First-principles data

orthorhombic Cs2SiAs2 (Ibam) by DFT-r2SCAN → density 4.076 g/cm³, mean distance to the nearest neighbour 2.876 Å, lattice constant a 7.671 Å, lattice constant b 14.61 Å, lattice constant c 6.451 Å, mean distance from As to its 2 nearest neighbours 2.392 Å; vs experiment: a = 7.571, b = 14.425, c = 6.42 Å (diffraction, on the paper's own axes)